We ran HSE06 on C2H9Cl2NNiO4 [P21] and found that its maximum magnitude of the atomic-sphere moment μ(Ni) is 1.72 μB.
When the (11-20) surface of Sr2PdCuAs2 [P-6m2] (6.3 Å film) is calculated with LDA, the work function is 3.61 eV.
We ran PET-OMat-S (machine-learned potential) on Gd2InO2 (gadolinium indium oxide) [I4/mmm] and found that its bulk elastic modulus is 43 GPa.
When Ca2ScRh5B2 [P4/mbm] is calculated with r2SCAN, the imaginary part of the interband dielectric function at 3 eV is 9.7 and the imaginary part of the interband dielectric function at 5 eV is 9.2.
When ordered Ge0.25Si0.75 [P-4m2] is calculated with G0W0@r2SCAN, the electron complexity factor (G0W0) is 1, the smallest principal electron effective mass (G₀W₀) is 0.24 m_e, the G0W0 electron effective mass along the heaviest direction is 0.55 m_e, the assured G₀W₀ conduction-band complexity factor is 1 and the assured G0W0 electron DOS effective mass is 0.37 m_e.
We ran LAK on a sheet of Cu2MoSe4 [P-42m] (2 layers) and found that its surface electron affinity is 4.31 eV.
When CaAgScS3 (calcium silver scandium sulfide) [P21/m] is calculated with r2SCAN, the computed Eg^dir is 1.03 eV.
When Y2GaSi2 (yttrium gallium silicide) [Immm] is calculated with r2SCAN, the n(Si 3p) per atom summed over filled states is 2.9 and the band center ε_3p − EF of occupied Si states is -2.85 eV.
We ran r2SCAN on the V-W-Cr compound V2WCr [P4/mmm] and found that its imaginary part of the interband dielectric function at 0.5 eV is 49, its imaginary part of the interband dielectric function at 0.75 eV is 35, its imaginary part of the interband dielectric function at 1 eV is 29, its imaginary part of the interband dielectric function at 1.25 eV is 29, its imaginary part of the interband dielectric function at 1.5 eV is 29 and its imaginary part of the interband dielectric function at 2 eV is 31.
When the neutral Au vacancy (4-fold site) in La-Au-Zn-Ga compound La2Au3Zn4Ga [P-4m2] (30-atom cell) is calculated with r2SCAN, the mean outward relaxation of the nearest neighbours around the defect is -0.167 Å and the maximum host-atom displacement is 0.251 Å.
We ran r2SCAN+rVV10 on MgB4O7 [Iba2] and found that its enthalpy of formation is -2.66 eV/atom.
We ran r2SCAN+rVV10 on La2BiSe [R-3m] and found that its DOS at the Fermi level (SOC included) is 0.49 per eV per atom.
We ran r2SCAN+U on La2ZnNiO6 [C2/m] (remark: elastically unstable) and found that its crystallographic density Dx is 7.19 g/cm3.
When Hf2Nb2CN3 [P2/m] is calculated with r2SCAN, the atomic volume is 11.3 Å³ per atom.
We ran r2SCAN on CaY5S6 (calcium yttrium sulfide) [C2/m] and found that its visible light transmittance of a 10 nm film is 83 %, its width of the photon-energy range with hyperbolic dispersion is 0.00 eV and its average interband ε₂ between 800 and 2500 nm is 12.
When the Zr-Co compound Zr3Co [Cmcm] is calculated with r2SCAN, the G-modulus is 40 GPa and the modulus of elasticity in tension is 105 GPa.
When B on the P site in Na3BP2 [P21/c] (site 4e at 0.45 0.06 0.73) is calculated with DD-RSH-CAM, the donor level (+1/0) above Ev is 0.29 eV, the donor level (+1/0) below Ec is 2.98 eV, the acceptor level (0/-1) above Ev is 1.82 eV, the acceptor level (0/-1) below Ec is 1.45 eV, the double acceptor level (-1/-2) above Ev is 2.46 eV and the double acceptor level (-1/-2) below Ec is 0.81 eV.
When the Ni-Pd-Ag-In compound Ni2PdAgIn2 [Amm2] is calculated with MACE-MPA-0 (machine-learned potential), the atomic volume is 18.5 Å³ per atom.
We ran PBEsol on the Ca-Hf-Ir-Al compound CaHfIrAl [F-43m] and found that its atomic volume is 17.5 Å³ per atom.
When the neutral Sn vacancy (site 2 of 4) in Au-Cu-Sn compound AuCu7Sn8 [P-3m1] (48-atom cell, from the pure elements) is calculated with HSE06 (remark: doubtful: it includes the strain energy of another functional's geometry), the energy of formation is 1.37 eV.
When the P-vacancy pair (P(Si)–V(Si)) in zinc blende Si0.5Ge0.5 [F-43m] (an ordered alloy) is calculated with r2SCAN (remark: P_Si–v_Si(-2) can rearrange into a lower defect; P_Si–v_Si can rearrange into a lower defect; P_Si(+1) can rearrange into a lower defect), the association energy ((P(Si)–V(Si))′′ formed from P(Si)^• + V(Si)′′′, positive means attraction) is 0.98 eV.
When C12H9CoO4 [C2/c] is calculated with r2SCAN+rVV10, the energy separation between the two highest valence bands is 0.00 eV.
We ran r2SCAN on the Y-Pt-Zn compound Y2PtZn [Fm-3m] and found that its imaginary part of the interband dielectric function at 0.5 eV is 136, its imaginary part of the interband dielectric function at 0.75 eV is 61, its imaginary part of the interband dielectric function at 1 eV is 24, its imaginary part of the interband dielectric function at 1.25 eV is 11, its imaginary part of the interband dielectric function at 1.5 eV is 6.5 and its imaginary part of the interband dielectric function at 2 eV is 6.7.
We ran r2SCAN+U on Cr2O(PO4) [C2/c] (at 300 K) and found that its upper cut-off frequency enclosing 50% of the integrated spectral thermal conductivity κ(ω) for 100 nm grains is 125 cm-1 and its upper cut-off frequency enclosing 90% of the integrated spectral thermal conductivity κ(ω) for 100 nm grains is 297 cm-1.
When ordered Ge0.4375Si0.5625 [Pm] is calculated with r2SCAN shifted to the HSE06 gap, the refractive index n (λ → ∞) is 3.50, the high-frequency relative permittivity is 12.3, the real refractive index (589 nm) is 4.11, the long-wavelength birefringence is 0.018, the birefringence (λ = 589 nm) is 0.046 and the photon energy hν at the 1 per micron onset of direct absorption is 2.42 eV.
When the Mo-Ni compound MoNi3 [P63/mmc] is calculated with SevenNet-0 (machine-learned potential), the atomic volume is 11.9 Å³ per atom. Experimentally, MoNi3 (Pmmn) has a volume of 11.90 Å³/atom (diffraction).
When TlFe(CO3)2 [R-3] is calculated with r2SCAN+U shifted to the HSE06 gap, the photon energy hν at the 1 per micron onset of direct absorption is 3.31 eV, the computed optical absorption onset relative to Eg is 0.15 eV, the photon energy hν at the 10 per micron onset of direct absorption is 3.41 eV, the coefficient of direct absorption for 589 nm light is 0.00 per μm and the limiting efficiency of a 0.5-micrometre-thick solar cell based on the direct absorption spectrum is 2.1 %.
We ran r2SCAN on gamma-SnF2 and found that its largest component of the Pockels tensor is 0.82 pm/V, its maximum electro-optic figure of merit n³r is 4.80 pm/V and its max. EO figure of merit n³r/εr (εr parallel to the field) is 0.38 pm/V.
When RbNaTiF6 [P312] is calculated with r2SCAN shifted to the HSE06 gap, the refractive index n (λ → ∞) is 1.42, the high-frequency relative permittivity is 2.02, the real refractive index (589 nm) is 1.43, the long-wavelength birefringence is 0.004, the birefringence (λ = 589 nm) is 0.004 and the Abbe no. is 56.
We ran PBEsol on TaRu3Ge2 (tantalum ruthenium germanide) [P4/mmm] (remark: without LO-TO splitting) and found that its highest Γ-point phonon frequency is 261 cm-1.
We ran PBEsol on La3Au3SbAs2H3 [R3] and found that its enthalpy of formation is -0.82 eV/atom.
We ran r2SCAN+rVV10 on LiCuGa2Te4 (lithium copper gallium telluride) [I-4] and found that its electron effective mass is 0.26 m_e.